DFT results

r2SCAN and r2SCAN+rVV10 run on KIn(C2O4)2·4H2O in I41/a finished: static dielectric constant = 5.3
r2SCAN+U and HSE06 run on rubidium lithium iron fluoride Rb2LiFeF6 in Fm-3m finished: static dielectric constant = 9.8
PBEsol+U run on ilmenite-type CoTiO3 finished: static dielectric constant = 22.8; vs experimental value: static permittivity 18.96 (powder, 0 K, capacitance at 1 kHz)
r2SCAN+D3(BJ)-ATM run on NaAgLiRhH6 in P3m1 finished: static dielectric constant = 7.4
r2SCAN and HSE06 run on copper niobium oxide CuNb2O6 in P-1 finished: static dielectric constant = 15.1; vs experimental value: CuNb2O6 (phase not stated): static permittivity 17.1 (ceramic, at microwave frequencies)
PBEsol run on indium aluminum nitride InAl2N3 in I-4m2, biaxially strained by -0.5% in the (001) plane finished: static dielectric constant = 10.1
r2SCAN+D3(BJ) run on magnesium zirconium oxide Mg6ZrO8 in Fm-3m finished: static dielectric constant = 11.7
r2SCAN and PBEsol run on yttrium niobium oxide Y6NbO12 in R-3 finished: static dielectric constant = 22.8
r2SCAN run on AgGeNS in C2/c (remark: doubtful) finished: static dielectric constant = 8.5
r2SCAN run on KCd(CO3)F in P-6c2 finished: static dielectric constant = 7.6
r2SCAN run on calcium zinc oxide CaZnO2 in Pnma finished: static dielectric constant = 19.9
PBEsol run on barium palladium fluoride BaPdF6 in Fm-3m finished: static dielectric constant = 4.7
r2SCAN and r2SCAN+rVV10 run on zinc indium selenide ZnIn2Se4 in P-42m finished: static dielectric constant = 10.5
r2SCANh run on Na2TiTeO6 in R3 finished: static dielectric constant = 10.1
r2SCAN run on Rb3TeH in Pm-3m finished: static dielectric constant = 10.2
r2SCAN run on Na2SrV4O12 in P4/nbm finished: static dielectric constant = 7.8
r2SCAN run on BaSrAg2Te2F2 in P4mm finished: static dielectric constant = 13.4
PBEsol run on scandium yttrium gallium nitride Sc2Y2GaN5 in R-3m (remark: doubtful) finished: static dielectric constant = 65.2
PBEsol run on strontium calcium telluride SrCa2Te3 in P-3m1 finished: static dielectric constant = 12.2
r2SCAN and r2SCAN+rVV10 run on potassium calcium bromide KCaBr3 in Pnma finished: static dielectric constant = 6.5
r2SCAN run on rubidium calcium chloride RbCa2Cl5 in Immm, under 3 GPa finished: static dielectric constant = 6.5
r2SCAN and HSE06 run on PdS2O7 in P21/c finished: static dielectric constant = 5.9
r2SCAN and r2SCAN+rVV10 run on cadmium zinc selenide CdZnSe2 in P3m1 finished: static dielectric constant = 9.6
r2SCAN run on La2SnO2S3 in Pnma finished: static dielectric constant = 17.6
r2SCAN and r2SCAN+rVV10 run on C2H5N3NaO4PS in P-1 finished: static dielectric constant = 4.8
PBEsol run on Ti2PtNiGe2 in R3m, +2% uniaxial strain along [0001], other dimensions held (remark: doubtful) finished: static dielectric constant = 27.3
r2SCAN run on half-Heusler HfIrSb finished: static dielectric constant = 20.1
r2SCAN, with HSE06's ε∞ run on SrRu2O6 in P-31m finished: static dielectric constant = 18.2
r2SCAN run on Li4Be3(PO4)3Br sodalite finished: static dielectric constant = 5.1
PBEsol run on magnesium cadmium sulfide MgCd3S4 in Pmm2 finished: static dielectric constant = 8.8
r2SCAN and r2SCAN+rVV10 run on bismuth scandium selenide BiScSe3 in P21/m finished: static dielectric constant = 30.9
PBEsol run on Ba2CdTeO6 in R-3, biaxially strained by +2.4% in the (0001) plane finished: static dielectric constant = 19.6